Computed values

| compound | symmetry | case | experiment | method | remark | result |
|---|---|---|---|---|---|---|
| MoLa2O6 | P21, No. 4 | nonmagnetic calculation | MoLa2O6 (I-42m): band gap = 3.65 eV (powder, absorption edge from reflection spectrum) | r²SCAN | - | computed electronic band gap 2.54 eV |
| ScYCS | P63mc, No. 186 | - | - | PBEsol | - | minimum optical phonon frequency ω_min at the Γ point (imaginary modes negative) 83.11 cm⁻¹ |
| Ag5Cu2Pd5 | C2/m, No. 12 | - | - | r²SCAN | - | DOS(E_F) 0.32 per eV per atom |
| MnRbAs | P4/nmm, No. 129 | - | - | r²SCAN+rVV10 | - | magnitude of the Mn quadrupole coupling constant 19.2 MHz; max. NQR freq. (Mn) 5.76 MHz; principal component of the electric field gradient at the arsenic site 0.037 ×10²¹ V/m²; As-site field-gradient asymmetry parameter 0.00; magnitude of the As quadrupole coupling constant 0.279 MHz; max. NQR freq. (As) 0.139 MHz |
| CuNiCoHf | Pmmm, No. 47 | - | - | r²SCAN | - | first-neighbor distance r(Hf–Co) 2.56 Å; first-neighbor distance r(Ni–Cu) 2.56 Å |
| MgZnSe2 | Cm | - | - | MACE-MPA-0 (machine-learned potential) | - | polycrystalline shear modulus in the Voigt-Reuss-Hill approximation 20.63 GPa; Young's modulus E in the Hill approximation 54.47 GPa; largest normal-mode wavenumber at the simulation cell's Brillouin-zone center 274.7 cm⁻¹; Poisson's ratio from the Hill-averaged bulk and shear moduli 0.320; polycrystalline longitudinal sound velocity 4.394 km/s; shear sound speed (polycrystalline) 2.259 km/s |
| FeNbF6 | P-1 | (01-1) surface, ending in F over 2 F | - | r²SCAN+U | - | surface relaxation Δz of the outer F atoms (relative to the slab center, outward positive) -0.03 Å |
| TlUP2O8 | P-3m1, No. 164 | - | - | r²SCAN+U | - | in-plane (ab) electron effective mass 2.8 m_0 |
| Al3Cu3Pt2 | P-62m, No. 189 | - | - | EAM (force field) | - | minimum optical phonon frequency ω_min at the Γ point (imaginary modes negative) -37.63 cm⁻¹ |
| Mn6YbGe6 | Amm2, No. 38 | - | - | r²SCAN | - | Yb 5d partial density of states at the Fermi level per eV per Yb atom 0.32; Yb 4f partial density of states at the Fermi level per eV per Yb atom 0.78; Mn 3d partial density of states at the Fermi level per eV per Mn atom 0.46; Ge 4s partial density of states at the Fermi level per eV per Ge atom 0.021; Ge 4p partial density of states at the Fermi level per eV per Ge atom 0.16 |
| PuMnCl6 | C2/m, No. 12 | - | - | r²SCAN+U+rVV10 | - | energy above the hull (EAH) 35 meV atom⁻¹; density ρ 4.03 g/cm^3; ΔH_f (incl. SOC) -1.880 eV/atom |
| silver metaborate | I-42d, No. 122 | - | - | rSCAN | doubtful | hole effective mass (harmonic mean over directions) 2.310 m_0 |
| GeSi5 | C2, No. 5 | neutral silicon monovacancy (VSi) (site 5 of 6), 48-site supercell, μ_Ge at the Ge-rich limit | - | r²SCAN | - | E_form 3.78 eV |
| Rh3HoAs2 | C2/m, No. 12 | - | - | r²SCAN | - | cell volume per atom 16.6 A^3/atom |
| Sr3Ni2P3 | Cmcm | - | - | r²SCAN | - | imaginary part of the interband dielectric function at 0.5 eV 9.0; imaginary part of the interband dielectric function at 0.75 eV 13; imaginary part of the interband dielectric function at 1 eV 9.7; imaginary part of the interband dielectric function at 1.25 eV 13; imaginary part of the interband dielectric function at 1.5 eV 11; imaginary part of the interband dielectric function at 2 eV 11 |
| PbCu2(TeO3)2Cl2 | P21 | - | - | r²SCAN shifted to the HSE06 gap | - | refractive index n along [010] at λ = 589 nm 2.10; RI at 589 nm (14° from the c axis) 2.11; RI at 589 nm (vibration direction 21° from a) 2.14 |
| Y11Ge10 | I4/mmm | - | - | r²SCAN | - | cell volume per atom 23.4 A^3/atom |
| GaCuNb | Amm2, No. 38 | (001) facet | - | r²SCAN | - | surface energy 1.97 J/m2 |
| Eu6PoO12 | R-3, No. 148 | - | - | r²SCAN shifted to the HSE06 gap | - | computed absorption onset energy minus bandgap 0.15 eV; direct-transition absorption onset at α = 10 × 10⁴ cm⁻¹ 2.47 eV; direct optical absorption coefficient α at λ = 589 nm 0.00 per μm; ideal PCE at 0.5 μm absorber thickness (direct transitions only) 14.5 % |
| amorphous-SiO2/mostly crystalline HfO2 interface with an oxide layer of Be and Tb in a 75:25 ratio | - | - | - | r²SCAN with HSE06's opening | a learned potential made the glass; 4f levels left out | computed energy gap of the slab 5.055 eV |
| Zr10Si3Sb3 | P-62m, No. 189 | - | - | r²SCAN | - | reflectance at 450 nm 49 %; reflectance at 550 nm 48 %; reflectance at 633 nm 51 %; reflectance at 650 nm 52 % |
| Li2Pd3B | P4332 | - | - | HSE06+D3 | - | E_f -0.53 eV/atom |
| MgIn2As2 | P63/mmc | - | - | r²SCAN | - | In 5s electron count per atom (filled states) 1.1; centroid of the occupied In 5s PDOS (E_F = 0) -5.82 eV; In 5p electron count per atom (filled states) 1.7; As 4s electron count per atom (filled states) 1.6; centroid of the occupied As 4s PDOS (E_F = 0) -10.89 eV; As 4p electron count per atom (filled states) 4.2 |
| Ba2SrInO | P4/mmm | - | - | r²SCAN+rVV10 | - | elastic modulus c11 63.8 GPa; elastic modulus c12 17.9 GPa; elastic modulus c13 28.8 GPa; elastic modulus c33 72.7 GPa; elastic modulus c44 24.3 GPa; elastic modulus c66 22.0 GPa |